* Cu3Ga6Y2Zn8 (R-3m): GGA-PBEsol cell volume per atom 15.2 Å3/atom
* Rb2S4SnSr (I-42m): GGA-PBEsol cell volume per atom 28.3 Å3/atom
* ClF6Li (R-3): HSE cell volume per atom 14.5 Å3/atom
* C4H4N6Te5 (P2_1/c): rVV10 cell volume per atom 18.5 Å3/atom
* LaNiO6Te (C2): r2SCAN+U cell volume per atom 13.2 Å3/atom
* C4Hf3Ti (Pm-3m): r²SCAN cell volume per atom 12.0 Å3/atom
* AgBSe2 (C2/c): r²SCAN cell volume per atom 19.1 Å3/atom
* Co3Ni2PtW2 (Pmm2): N12 cell volume per atom 12.1 Å3/atom
* Pd2Si (P4/nmm): rSCAN cell volume per atom 14.6 Å3/atom [experiment: Pd2Si (P-62m): volume = 13.94 Å³/atom (diffraction)]
* HgP2 (Pna21), -1.5% uniaxial strain along [001]: optB88-vdW cell volume per atom 23.2 Å3/atom
* stannite CdCu2GeTe4, -0.8% [001] uniaxial strain: GGA-PBEsol cell volume per atom 27.9 Å3/atom
* CsRbH4N2 (Pm): PET-OMAD-S (machine-learned potential) cell volume per atom 15.9 Å3/atom
* FeINaO6 (P312): r²SCAN cell volume per atom 12.5 Å3/atom
* Cs2NbOF5 (I4mm): r²SCAN cell volume per atom 21.6 Å3/atom
* Ag2BaP2Sr (P-3m1): DFT-LDA cell volume per atom 23.0 Å3/atom
* Au2MnSn6 (Immm): r²SCAN cell volume per atom 24.6 Å3/atom